r2SCAN meta-GGA predicts that Mn5Fe (C2/m) has a magnetic moment of 0.00 μB per atom.
r²SCAN+rVV10 predicts that a film of ScAl3 (100) [Pm-3m] on TiO2 (100) [P4_2/mnm] has a shortest distance across of 1.85 Å and an interface dipole of -1.75 eV.
r²SCAN+SOC gives K5TcO6 (C2/m) a r2SCAN gap with the coupling of 1.94 eV.
r²SCAN with HSE06 band edges gives the S vacancy in Ag2Al2Se3S (C2) an emission width at 300 K (hole capture at charge -1) of 0.32 eV.
r2SCAN meta-GGA predicts that Sb2Se2S (R-3m) has a computed band gap of 0.35 eV. In experiments on Sb2Se2S (alloy, Pnma), the band gap is 1.25 eV (nanostructure, optical absorption).
r2SCAN meta-GGA predicts that TiIrIn (C2/m) has a nearest neighbours (Ti–Ir) of 2.49 Å and a nearest neighbours (Ir–In) of 2.76 Å.
r2SCAN meta-GGA predicts that SmRh6Ge4 (P-6m2) has a unscreened plasma energy of free electrons of 3.14 eV, a least unscreened plasma energy over polarisations of 2.91 eV, a lowest plasmon of 18.89 eV, a sunlight absorbed by an opaque piece of 45 %, a daylight through a 10 nm film of 23 % and a width of hyperbolic range of 0.00 eV.
r2SCAN meta-GGA gives Y6NiRh5 (Cmmm) a states at the Fermi level of 0.50 per eV per atom.
HSE06 hybrid DFT predicts that Hf2CrRh (P4/mmm) has a density of states within about 0.2 eV of the Fermi level of 0.398 states/eV per atom, a spin polarisation near the Fermi level of -50.19 % and a largest spin moment on one atom of 2.156 μB.
r²SCAN+U+rVV10 predicts that InCrF4 (C2/m) has a volume of 16.0 Å³ per atom.
SOGGA11 gives CaRuZn2 (P4/mmm) a volume of 18.7 Å³ per atom.
r2SCAN meta-GGA predicts that Ag2RhCu (P4mm) (constrained to the Ir2RhCu lattice) has a resistivity from phonons at 300 K (in the basal plane) of 10.50 μΩ cm, a resistivity from phonons at 300 K (along c) of 15.09 μΩ cm, an electron-phonon coupling constant λ of 0.252 and an electrons' mean free path at 300 K of 9.227 nm.
r2SCAN meta-GGA predicts that Na3Mn2InSe6 (C2/m) has a magnetisation of 0.35 T and a spin polarisation at Fermi level of 100 %.
r2SCAN meta-GGA gives YAgSb2 (P4/nmm) a mean energy of a set of vacancies of 0.88 eV.
DFT-LDA predicts that SnGeSi6 (Pm) (remark: without LO-TO splitting) has a highest zone-center phonon of 501 cm⁻¹.
r²SCAN+rVV10 predicts that PtV2S6 (C2/m) has a mean Bader charge (Pt) of 0.22 e, a mean Bader charge (V) of 1.58 e and a mean Bader charge (S) of -0.56 e.
r2SCAN meta-GGA gives the (001) Cu2IrWRe2S8 surface (I-42m) (remark: may be polar) a surface energy of 0.86 J/m².
HSE06 hybrid DFT predicts that In3Ga5O12 (Ia-3d) has a computed least direct gap of 3.39 eV.
r2SCAN meta-GGA gives Dy5Ga3 (I4/mcm) a bulk modulus of 62 GPa.
r2SCAN meta-GGA predicts that TiS (P-6m2) has a lowest optical phonon at the zone centre (negative if imaginary) of 322.8 cm⁻¹.
r²SCAN+rVV10 shifted to the HSE06 gap gives C17H20ClN (P21) an onset of direct absorption at 1 per μm of 4.83 eV, a computed onset above band gap of 0.05 eV, an onset of direct absorption at 10 per μm of 5.56 eV, a direct absorption at 589 nm of 0.00 per μm and an efficiency of an ideal solar cell 0.5 μm thick by direct absorption of 0.0 %.
HSE06 hybrid DFT predicts that Pd on Y's site in amorphous Y2O3 (mean over sites) (remark: this method failed its lab check; a learned potential made the glass) has an effective correlation energy U (charge 0) of 0.13 eV, an effective correlation energy U (charge -1) of 1.62 eV and an effective correlation energy U (charge -2) of 0.06 eV.
r²SCAN+rVV10 with HSE06 band edges predicts that Pt (111)/ZnTiO3 (0001) has an electron barrier of 3.00 eV.
r²SCAN+rVV10 with HSE06 band edges gives the CsS (010) [Immm]/Ba2Bi2O5 (10-1) [P2_1/c] heterojunction a valence offset (film less substrate) of 1.13 eV and a conduction offset (film less substrate) of 1.10 eV.